Computed values

Within DFT (r2SCAN), AgAlIrLa2 (P2_1/m, #11) is found to have a shear modulus μ of 14.3 GPa, an E of 39.6 GPa, a negative ratio of transverse to axial strain of 0.39, a calculated density of 8.09 g cm⁻³, a bulk modulus B of 58.1 GPa and an elastic anisotropy index Aᵁ of 2.7. Ge3MgPRh6 (P-6m2, #187) was studied in DFT (r2SCAN), where its shear modulus μ equals 74.3 GPa, its E equals 198 GPa, its negative ratio of transverse to axial strain equals 0.33, its calculated density equals 9.15 g cm⁻³, its bulk modulus B equals 199 GPa and its elastic anisotropy index Aᵁ equals 0.29. Within DFT (r2SCAN), Cu3In2Pd3 (Pmmm, #47) is found to have a shear modulus μ of 51.1 GPa, an E of 137 GPa, a negative ratio of transverse to axial strain of 0.34, a calculated density of 10.3 g cm⁻³, a bulk modulus B of 146 GPa and an elastic anisotropy index Aᵁ of 0.79. Ba2Bi2Mn2O (P6_3/mmc, #194) was studied in r2SCAN+rVV10, where its shear modulus μ equals 27.2 GPa, its E equals 67.9 GPa, its negative ratio of transverse to axial strain equals 0.25, its calculated density equals 6.85 g cm⁻³, its bulk modulus B equals 44.4 GPa and its elastic anisotropy index Aᵁ equals 0.24. Within DFT (r2SCAN), Al3Rh2RuSc3 (P-62m, #189) is found to have a shear modulus μ of 29.0 GPa, an E of 80.8 GPa, a negative ratio of transverse to axial strain of 0.39, a calculated density of 5.77 g cm⁻³, a bulk modulus B of 120 GPa and an elastic anisotropy index Aᵁ of 2.8. Experimentally, AuCu3 (Pm-3m) has a bulk modulus of 152 GPa. Experimentally, AuCu3 (fcc, Fm-3m) has a Young's modulus of 114.74 GPa (polycrystal). L12 AuCu3 (Pm-3m, #221) was studied in DFT (r2SCAN), where its shear modulus μ equals 51.5 GPa, its E equals 140 GPa, its negative ratio of transverse to axial strain equals 0.36, its calculated density equals 12.4 g cm⁻³, its bulk modulus B equals 161 GPa and its elastic anisotropy index Aᵁ equals 1.0. Within DFT (r2SCAN), Hf2Sb3Te (Cm, #8) is found to have a shear modulus μ of 49 GPa and an E of 122 GPa. Within DFT (r2SCAN), Fe4V3 (R-3, #148) is found to have a shear modulus μ of 98.2 GPa, an E of 235 GPa, a negative ratio of transverse to axial strain of 0.20, a calculated density of 7.14 g cm⁻³, a bulk modulus B of 128 GPa and an elastic anisotropy index Aᵁ of 0.04. NiOTi3 (Cmcm, #63) was studied in DFT (r2SCAN), where its shear modulus μ equals 93.2 GPa, its E equals 240 GPa, its negative ratio of transverse to axial strain equals 0.29, its calculated density equals 5.75 g cm⁻³, its bulk modulus B equals 188 GPa and its elastic anisotropy index Aᵁ equals 0.11. Within DFT (r2SCAN), Al4CuPtY2 (Amm2, #38) is found to have a shear modulus μ of 64.0 GPa, an E of 158 GPa, a negative ratio of transverse to axial strain of 0.23, a calculated density of 6.11 g cm⁻³, a bulk modulus B of 96.2 GPa and an elastic anisotropy index Aᵁ of 0.62. Within DFT (r2SCAN), N2OZr6 (Pnnm, #58) is found to have a shear modulus μ of 92.9 GPa, an E of 234 GPa, a negative ratio of transverse to axial strain of 0.26, a calculated density of 6.77 g cm⁻³, a bulk modulus B of 164 GPa and an elastic anisotropy index Aᵁ of 0.07. Within r2SCAN+rVV10, LaNiSn2 (Cmcm, #63) is found to have a shear modulus μ of 41 GPa and an E of 107 GPa.